Simulation summary

C₁₀H₁₄O₃ in P2₁ was studied in r2SCAN+rVV10, where its rigidity modulus equals 5.3 GPa, its Young's modulus E equals 13.9 GPa, its Poisson's ratio equals 0.31, its crystallographic density D_x equals 1.40 g/cm³, its modulus of hydrostatic compression equals 11.8 GPa and its universal elastic anisotropy index equals 2.4.
Within r²SCAN, the W-Co-Ru compound WCoRu in Ima2 is found to have a W-5d N(E_F) per eV per W atom of 0.43, a Co-3d N(E_F) per eV per Co atom of 0.91 and a Ru-4d N(E_F) per eV per Ru atom of 0.87.
the Mn-Sn compound MnSn₃ in Cmce was studied in r²SCAN, where its plasma frequency equals 3.48 eV, its Fermi-surface rms average of v_F equals 4.89 ×10⁵ m/s, its bulk resistivity × electron mean free path equals 21.9 ×10⁻¹⁶ Ω m², its minimum plasma frequency equals 3.28 eV, its plasma frequency along the direction where it is highest equals 3.72 eV and its ρλ along the most favorable axis equals 21.7 ×10⁻¹⁶ Ω m².
KGaI₂ (potassium gallium iodide) in Cm was studied in r2SCAN+rVV10, where its electron effective mass along the b axis equals 0.26 mₑ, its electron effective mass along a equals 0.27 mₑ and its effective mass of electrons along the ab-plane normal equals 1.1 mₑ.
IrSe2 in P42/mnm was studied in PBEsol, where its cell volume per atom equals 20.4 Å³ per atom. In experiments on IrSe2 (Pnma), the volume is 19.35 Å³/atom (diffraction).
Within r²SCAN, Sr₂Cu₄AuGe₃ (strontium copper gold germanide) in P4̄m2 is found to have a plasma frequency of 4.57 eV, a Fermi-surface rms average of v_F of 6.31 ×10⁵ m/s, a bulk resistivity × electron mean free path of 15.7 ×10⁻¹⁶ Ω m², a minimum plasma frequency of 2.53 eV, a plasma frequency along the direction where it is highest of 5.31 eV and a ρλ along the most favorable axis of 12.0 ×10⁻¹⁶ Ω m².
Within r²SCAN, Sc₃CBi in Cmcm is found to have an average interband contribution to Im(ε) in the 800–2500 nm range of 15.
Magnesium substituting for gallium in Ga₄AsP₃ in P4̄3m was studied in r2SCAN with HSE06 band edges, where its (0/−) level relative to the valence band maximum equals 0.05 eV and its (0/−) level's depth below the conduction band minimum equals 1.89 eV.
Within r2SCAN+rVV10, Tl₂NaSbBr₆ in P2₁/c is found to have a V_zz(Na) of 0.23 ×10²¹ V/m², a η of the EFG at Na of 0.49, an absolute value of the nuclear quadrupole coupling constant of sodium of 0.574 MHz, a highest NQR transition frequency for Na of 0.298 MHz, a V_zz(Tl) of -3.93 ×10²¹ V/m² and a η of the EFG at Tl of 0.20.
Within r²SCAN, α-potassium alanate is found to have a Froehlich coupling parameter of the electron polaron of 4.23, an electron polaron binding energy E_p of 205 meV, an e⁻ polaron eff. mass of 2.2 mₑ and an average LO phonon energy of 45 meV.
the Li-Ca-Yb-Pb compound Li₃Ca₂YbPb₃ in P6̄m2 was studied in r²SCAN, where its Yb 5d electron count per atom (filled states) equals 1.8, its ytterbium 5d band centre (filled states only, Fermi level at zero) equals -2.70 eV, its Yb 4f electron count per atom (filled states) equals 13.7, its ytterbium 4f band centre (filled states only, Fermi level at zero) equals -0.61 eV, its Pb 6s electron count per atom (filled states) equals 1.6 and its lead 6s band centre (filled states only, Fermi level at zero) equals -8.15 eV.
Within r2SCAN+rVV10, orthorhombic lead bromide is found to have a largest phonon frequency in the Brillouin zone of 151 cm^-1, a maximum ω_LO(Γ) of 151 cm^-1, a ⟨ω_ph⟩ of 81 cm^-1, a Debye temperature from the mean phonon frequency of 156 K, a widest phononic band gap of 0 cm^-1 and a vibrational zero-point energy of 15.1 meV atom⁻¹.
calcium thioaluminate in I422 was studied in PBEsol, where its m_e* equals 0.48 mₑ.
the Ti-Ni compound Ti₃Ni in Pm3̄n was studied in r²SCAN, where its Ti 3d electron count per atom (filled states) equals 3.0, its titanium 3d band centre (filled states only, Fermi level at zero) equals -1.31 eV, its Ni 3d electron count per atom (filled states) equals 8.8 and its nickel 3d band centre (filled states only, Fermi level at zero) equals -2.19 eV.
The (010) facet of Ga₂Ti₂O₇ (gallium titanium oxide) in P2₁/c (9.8 Å film) was studied in HSEsol, where its conduction band minimum below the vacuum level equals 4.06 eV.
Within r²SCAN, the Co-Ir-Ga compound Co₄IrGa₅ in P4/mmm is found to have a largest on-site spin moment (sphere-integrated) of 0.79 Bohr magnetons.
Within r²SCAN, niobium diantimonide in I4/mcm is found to have a calculated E_g^SOC of 0.00 eV.
the La-Pd-Ga compound La₂Pd₉Ga in Cmmm was studied in r²SCAN, where its density of states at the Fermi energy equals 0.42 per eV per atom.
Within r²SCAN, Sr3Pd2O6 in C2/c is found to have a cell volume per atom of 14.1 Å³ per atom.
Within HSE06, C₁₆H₁₅N₃O₂ in Cc is found to have a calculated smallest direct gap of 3.54 eV and a calculated E_g^SOC of 3.54 eV.
Y₃BO₃S₃ in P1̄ was studied in r²SCAN, where its mass-specific isochoric heat capacity at 298 K equals 0.463 J/g·K.
triuranium octoxide in P3̄1m was studied in rVV10+U (remark: doubtful), where its density of states N(E) averaged over approximately E_F ± 0.4 eV equals 0.279 states/eV per atom and its electron spin polarization in an energy window around E_F equals 90.86 %.
Ga₄GeSb₂Se in I4̄2m was studied in r2SCAN+rVV10, where its Ga RMS displacement per axis at 0 K equals 0.046 Å, its Ge RMS displacement per axis at 0 K equals 0.043 Å, its Sb RMS displacement per axis at 0 K equals 0.038 Å and its Se RMS displacement per axis at 0 K equals 0.042 Å.
Within r²SCAN, Ca₂PdSnO₆ (calcium palladium tin oxide) in P2₁/c is found to have a B/G of 2.10, a speed of longitudinal sound waves of 6.99 km/s, a transverse elastic wave velocity v_t of 3.77 km/s, an average acoustic velocity of 4.21 km/s, a Debye characteristic temperature of 549 K and a theoretical minimum κ_L of 1.6 W/(m K).